Simulation summary

Compound	Symmetry	System	Functional	Remark	Result	experimental value
Sr3Mg4	I4/mmm	-	r2SCAN meta-GGA	-	width of hyperbolic range 0.00 eV; mean interband ε2 from 800 to 2500 nm 29	-
Na2Hf2O5	C2/m	-	DFT (PBEsol)	doubtful	hole mass (harmonic mean over directions) 3.531 m_e	-
La4Al2O9	P21/c	-	r2SCAN meta-GGA	-	highest polar longitudinal frequency 888 cm-1	-
GaLaBaO4	P2_1/m, #11	-	r2SCAN meta-GGA	elastically unstable	elastic constant (C46) -7.2 GPa	-
delafossite-type NbCuN2	-	-	HSE06+SOC	-	undoped Seebeck coefficient with scattering by density of states (600 K) 690 μV/K; undoped Seebeck coefficient with scattering by density of states (900 K) 383 μV/K	-
Fe3LaBa2O9(10-11) surface	P-3m1, #164	outermost layer Ba, subsurface O	r2SCAN meta-GGA	-	work function 3.81 eV	-
Ac3YRb4O8	R-3m, #166	-	r2SCAN shifted to the HSE06 gap	-	onset of direct absorption at 1 per μm 4.50 eV; computed onset above band gap 0.31 eV; onset of direct absorption at 10 per μm 5.20 eV; direct absorption at 589 nm 0.00 per μm; efficiency of an ideal solar cell 0.5 μm thick by direct absorption 0.0 %	-
orthorhombic CaZrO3	Pnma	Fe on Zr's site	r2SCAN with HSE06 band edges	-	zero phonon line (electron capture at charge 0) 3.68 eV; relaxation energy (electron capture at charge 0) 1.17 eV; mean phonon energy (electron capture at charge 0) 74 meV; lower bound on the Huang Rhys factor (electron capture at charge 0) 15.7; classical barrier to nonradiative capture (electron capture at charge 0) 1.36 eV; emission peak if radiative (electron capture at charge 0) 2.52 eV	-
TaNb2	C2/m, #12	uniaxially strained by +0.5% along [100]	r2SCAN meta-GGA	-	lowest optical phonon at the zone centre (negative if imaginary) 146.1 cm⁻¹	-
Rb6PuO6	R-3	-	r2SCAN shifted to the HSE06 gap	-	refractive index at 589 nm (across c) 1.84; refractive index at 589 nm (along c) 1.81	-
Ce2Rh2Ga	C2/c	-	r2SCAN meta-GGA	-	volume 20.9 Å³ per atom	-
AlCoFe2	Immm, #71	-	r2SCAN meta-GGA	-	volume 11.8 Å³ per atom	-
orthorhombic lanthanum ferrite	-	-	r2SCAN+U	-	bulk modulus 176 GPa	bulk modulus 170 GPa (powder, 290 K, high-pressure neutron diffraction to 5.5 GPa)
monoclinic hafnia	P2_1/c, #14	+2.25% shear, axes [001] and [010]	r2SCAN meta-GGA	-	static dielectric constant 17.7	unstrained HfO2 (monoclinic, P21/c): static permittivity 17
YbRbF3	Pm-3m, #221	-	r2SCAN meta-GGA	-	field gradient Vzz (Rb) 0.00 ×10²¹ V/m²; field gradient Vzz (Yb) 0.00 ×10²¹ V/m²; field gradient Vzz (F) 1.06 ×10²¹ V/m²; field gradient's asymmetry (F) 0.00	-
NaS3	P21/c	-	r2SCAN meta-GGA	-	field gradient Vzz (Na) -0.41 ×10²¹ V/m²; field gradient's asymmetry (Na) 0.44; quadrupole coupling size (Na) 1.02 MHz; highest NQR line (Na) 0.527 MHz	-
RbHgF3(100) [Pm-3m]/cadmium selenide (10-10) [P6_3mc] junction	-	-	r2SCAN+rVV10	-	work of separation 1.04 J/m²; shortest distance across 2.19 Å; interface dipole -1.60 eV	-
CuBaN	C2/c, #15	-	HSE06+SOC	-	undoped Seebeck coefficient (best conducting, 300 K) -478 μV/K; undoped Seebeck coefficient (best conducting, 600 K) -328 μV/K; undoped Seebeck coefficient (best conducting, 900 K) -263 μV/K; undoped Seebeck coefficient (second, 300 K) -634 μV/K; undoped Seebeck coefficient (second, 600 K) -368 μV/K; undoped Seebeck coefficient (second, 900 K) -276 μV/K	-
cubic perovskite strontium ferrate(IV)	-	-	DFT (PBEsol)	-	lowest optical phonon at the zone centre (negative if imaginary) 165.3 cm⁻¹	-
Zr6Sc3C8	P1, #1	-	DFT-LDA	-	shear modulus 135 GPa; Young's modulus 325 GPa	-
CuNiLa	Pmma, #51	-	r2SCAN meta-GGA	-	interband ε2 (3 eV) 14; interband ε2 (5 eV) 4.8	-
ZnAg3Sc6	P2_1/m, #11	-	r2SCAN meta-GGA	-	nearest neighbours (Sc–Ag) 2.76 Å; nearest neighbours (Sc–Zn) 2.76 Å	-
PdBaSiGe2	I4mm, #107	+2% isotropic strain within the (100) plane	DFT (PBEsol)	without LO-TO splitting	highest zone-center phonon 276 cm⁻¹	-
PuLaO2Te	I4mm, #107	-	r2SCAN meta-GGA	-	magnetic moment 1.00 μB per atom	-
Ti3Cu2O8	C2/m, #12	-	r2SCAN meta-GGA	-	rms displacement along one axis at 298 K (Cu) 0.081 Å; rms displacement along one axis at 298 K (Ti) 0.101 Å; rms displacement along one axis at 298 K (O) 0.076 Å	-
NiMnZr	Amm2, #38	-	r2SCAN meta-GGA	-	computed band gap 0.00 eV	-
InAgBa2O4	P4/mmm, #123	-	r2SCAN meta-GGA	-	computed least direct gap 2.18 eV	-
Cu5Rb3Se5	P4/nmm, #129	-	r2SCAN+rVV10	-	magnetic moment 0.00 μB per atom	-
orthorhombic NbSrO3(001) surface	-	-	r2SCAN+rVV10	-	surface energy 1.65 J/m²	-
CrRh6Ga5	Cmmm	-	r2SCAN meta-GGA	-	field gradient Vzz (Cr) 1.26 ×10²¹ V/m²; field gradient's asymmetry (Cr) 0.41; quadrupole coupling size (Cr) 4.55 MHz; highest NQR line (Cr) 2.34 MHz	-
SnZnNa2Cl6	R3, #146	keeping the Na2CdSnCl6 lattice	r2SCAN meta-GGA	-	computed band gap 3.27 eV	-
TaSrF7	P2_1/m, #11	Ti substitutional on Ta, growth conditions most conducive to defect formation	r2SCAN with HSE06 band edges	-	formation energy with Fermi level in mid gap -0.04 eV	-